Calculated properties

Formula  Symmetry  System  Method  Remark  Result  experiment
N₇Ta₃Ti₃  #146  -  PBEsol  -  modulus of rigidity (G) 175 GPa; tensile modulus 436 GPa  -
AlAsIn₂N₂  #44  Hg-for-In substitution, substitution level 1/10  MACE-MPA-0 (machine-learned potential)  -  substitution energy 1.7 eV  -
CoIr₂La₆Rh  #146  -  r2SCAN  -  elastic constant C11 74.5 GPa; elastic constant C12 42.8 GPa; elastic constant C13 41.5 GPa; elastic constant C33 75.1 GPa; elastic constant C44 19.9 GPa; elastic constant C14 -0.9 GPa  -
Pb₂SSe₃Sn₂  #99  (110)-oriented surface, 9.0-Å-thick slab  HSE06  -  calculated direct band gap 0.968 eV  -
Ag₃F₆Ni  #14  -  HSE06  -  calculated energy band gap 1.6 eV  -
La2Ag3AuZn4  P-4m2  -  r2SCAN  -  σ_abs/V for a small spherical nanoparticle in water at λ = 400–700 nm 29 μm²/μm³; σ_abs/V for a small spherical nanoparticle in water at λ = 700–1350 nm 4.2 μm²/μm³  -
P63/mmc Sm(0001) on Fm-3m GeTe(111)  -  -  r2SCAN+rVV10  -  shortest interatomic distance across the interface 2.94 angstrom; interface dipole potential -0.910 eV  -
BaLiP  #194  -  HSE06  -  calculated min. direct gap 1.68 eV; density 3.82 g cm⁻³; E_hull (compound itself excluded from the hull) -41 meV/atom  -
Au₆Pd  #123  -  PBEsol  -  elastic constant C33 185.9 GPa; elastic constant C44 52.93 GPa; Poisson's ratio (Voigt–Reuss–Hill average) 0.392; polycrystalline longitudinal sound velocity 3.449 km/s; aggregate shear-wave velocity VS 1.455 km/s; elastic Debye temperature θD 187.2 K  -
As₂CoMn  #164  -  r2SCAN  -  Bader volume averaged over Mn sites 11.4 Å^3; Bader volume averaged over Co sites 11.0 Å^3; Bader volume averaged over As sites 19.7 Å^3  -
C₄Mn₁₆Si  #12  -  r2SCAN  -  Mn 3d orbital occupancy per atom 5.7; Mn 3d-band center vs. EF (occupied states) -2.90 eV; Si 3p orbital occupancy per atom 3.4; Si 3p-band center vs. EF (occupied states) -4.39 eV; C 2p orbital occupancy per atom 3.6; C 2p-band center vs. EF (occupied states) -4.94 eV  -
BaSr4Te5  I4/mmm  holes  r2SCAN+SOC  -  S at carrier concentration 1e+18 cm⁻³ and T = 900 K 619 uV/K; S at carrier concentration 1e+19 cm⁻³ and T = 900 K 422 uV/K; S at carrier concentration 1e+20 cm⁻³ and T = 900 K 231 uV/K; S at carrier concentration 1e+21 cm⁻³ and T = 900 K 86 uV/K  -
N₃TaTh  #62  -  r2SCAN  -  density 11.54 g cm⁻³; E_hull (compound itself excluded from the hull) -174 meV/atom; E_coh 7.36 eV per atom  -
Cr₃Li₄Nb₂O₁₆V₃  #8  -  r2SCAN+U  -  max. atomic-sphere spin moment ms 2.40 Bohr magnetons  -
O₄Rb₂Te  #40  -  r2SCAN  -  hole mass along the a-axis 5.4 m₀; effective mass of holes in the c direction 18 m₀; b-axis hole mass mh,b 26 m₀  -
claudetite (As2O3)  P21/c  -  PET-OMat (a learned potential that was trained on PBE), at its own relaxed structure and not DFT's  -  average volume per atom 19 Å³/atom  volume 16.34 Å³/atom (298 K, diffraction)
Ba₄In₅SnSr  #187  -  r2SCAN  -  reflectance trough wavelength 460 nm; dip reflectance 49 %  -
AlSeZr  #129  -  RPA@r2SCAN  doubtful: it includes the strain energy of another functional's geometry  ΔEf -1.0 eV per atom  -
As₃CaNi₅  #63  -  r2SCAN  -  lightness in the CIE L*a*b* color space 78; a* value 1; color parameter b* 10; chroma C* 10  -
Gd6Mg23C  Fm-3m  -  r2SCAN  -  bulk modulus 42 GPa  -
AuCu₄Dy  #216  (100)-oriented surface, terminated by a half layer of Au over 2 Cu  r2SCAN  -  surface energy 1.6 J/m²  -
Pd₂PtRh  #123  -  r2SCAN  -  reflectivity at 450 nm 70 %; reflectivity at 550 nm 74 %; reflectivity at 633 nm 76 %; reflectivity at 650 nm 76 %  -
MoN₆Zr₃  #73  -  r2SCAN  -  average volume per atom 12 Å³/atom  -
Ga₂Ge₄O₁₄Sr₃  #5  -  r2SCAN  -  LTC in the direction of easiest heat flow at room temperature from the phonon Boltzmann equation at the r2SCAN level 2.46 W/m-K  -